DFT results

## Ti2CoPdCu2Al2 (P-4m2)
DFT-r2SCAN results
energy above the ground-state hull: 19 meV/atom
cohesive energy: 4.65 eV per atom
density of states at the Fermi level: 0.44 per eV per atom
γ_band: 8.24 mJ/(mol K²)
ρ: 6.75 g/cc

## MoMn3N (Pm-3m, #221)
DFT-r2SCAN results
energy above the ground-state hull: 196 meV/atom
cohesive energy: 4.13 eV per atom
density of states at the Fermi level: 0.49 per eV per atom
γ_band: 5.75 mJ/(mol K²)
ρ: 7.55 g/cc

## NdPt2 (Fd-3m, #227)
DFT-r2SCAN results
remark: 4f levels left out
energy above the ground-state hull: 0.0 meV/atom
density of states at the Fermi level: 0.28 per eV per atom
γ_band: 1.95 mJ/(mol K²)
ρ: 15.21 g/cc
ΔH_f (incl. SOC): -1.110 eV per atom
expt.: formation enthalpy -293.8 kJ/mol (powder, direct synthesis calorimetry)

## Zn5In (C2/m, #12)
DFT-r2SCAN results
energy above the ground-state hull: 86 meV/atom
cohesive energy: 1.54 eV per atom
density of states at the Fermi level: 0.26 per eV per atom
γ_band: 3.60 mJ/(mol K²)
ρ: 7.13 g/cc

## SrPt2O4 (I41/a)
DFT-r2SCAN results
energy above the ground-state hull: 36 meV/atom
cohesive energy: 4.91 eV per atom
density of states at the Fermi level: 0.48 per eV per atom
γ_band: 7.98 mJ/(mol K²)
ρ: 9.62 g/cc
ΔH_f (incl. SOC): -1.435 eV per atom

## ThSnN (P4/nmm, #129)
DFT-r2SCAN results
energy above the ground-state hull: 0.0 meV/atom
cohesive energy: 6.03 eV per atom
density of states at the Fermi level: 0.24 per eV per atom
γ_band: 1.71 mJ/(mol K²)
ρ: 8.69 g/cc
ΔH_f (incl. SOC): -1.369 eV per atom

## Sc3Hf2Zn3 (Immm, #71)
DFT-r2SCAN results
energy above the ground-state hull: 41 meV/atom
cohesive energy: 3.92 eV per atom
density of states at the Fermi level: 0.61 per eV per atom
γ_band: 11.60 mJ/(mol K²)
ρ: 7.32 g/cc
ΔH_f (incl. SOC): -0.266 eV per atom

## VCoP (P2_1/m, #11)
DFT-r2SCAN results
energy above the ground-state hull: 18 meV/atom
cohesive energy: 5.08 eV per atom
density of states at the Fermi level: 0.12 per eV per atom
γ_band: 0.87 mJ/(mol K²)
ρ: 6.86 g/cc

## RbKGa2Pb2 (P4mm, #99)
DFT-r2SCAN results
energy above the ground-state hull: 80 meV/atom
cohesive energy: 2.36 eV per atom
density of states at the Fermi level: 0.22 per eV per atom
γ_band: 3.06 mJ/(mol K²)
ρ: 5.69 g/cc
ΔH_f (incl. SOC): -0.230 eV per atom

## Zr4O (R-3, #148)
DFT-r2SCAN results
energy above the ground-state hull: 0.0 meV/atom
cohesive energy: 6.34 eV per atom
density of states at the Fermi level: 0.34 per eV per atom
γ_band: 4.00 mJ/(mol K²)
ρ: 6.61 g/cc

## V4Ru3Pt2 (C2/m, #12)
DFT-r2SCAN results
energy above the ground-state hull: 137 meV/atom
cohesive energy: 5.77 eV per atom
density of states at the Fermi level: 0.74 per eV per atom
γ_band: 15.75 mJ/(mol K²)
ρ: 11.95 g/cc
ΔH_f (incl. SOC): -0.331 eV per atom

## V3W6Mo2 (C2/m, #12)
DFT-r2SCAN results
energy above the ground-state hull: 14 meV/atom
cohesive energy: 6.73 eV per atom
density of states at the Fermi level: 0.42 per eV per atom
γ_band: 10.9 mJ/(mol K²)
ρ: 14.45 g/cc
ΔH_f (incl. SOC): -0.077 eV per atom

## SrAg4As2 (P4_2/mnm, #136)
DFT-r2SCAN results
energy above the ground-state hull: 7 meV/atom
cohesive energy: 3.12 eV per atom
density of states at the Fermi level: 0.16 per eV per atom
γ_band: 2.59 mJ/(mol K²)
ρ: 7.70 g/cc

## Cu2MnIn (Fm-3m)
DFT-r2SCAN results
energy above the ground-state hull: 25 meV/atom
cohesive energy: 3.41 eV per atom
density of states at the Fermi level: 0.34 per eV per atom
γ_band: 3.16 mJ/(mol K²)
ρ: 8.39 g/cc
expt.: density 8.24 g/cm³ (Heusler)

## Y2ZrSi2 (P4/mbm, #127)
DFT-r2SCAN results
energy above the ground-state hull: 83 meV/atom
cohesive energy: 5.43 eV per atom
density of states at the Fermi level: 0.49 per eV per atom
γ_band: 5.75 mJ/(mol K²)
ρ: 4.83 g/cc

## VRuBi (P4/nmm)
r²SCAN+rVV10 results
energy above the ground-state hull: 115 meV/atom
cohesive energy: 4.83 eV per atom
density of states at the Fermi level: 0.58 per eV per atom
γ_band: 4.11 mJ/(mol K²)
ρ: 10.84 g/cc
ΔH_f (incl. SOC): -0.073 eV per atom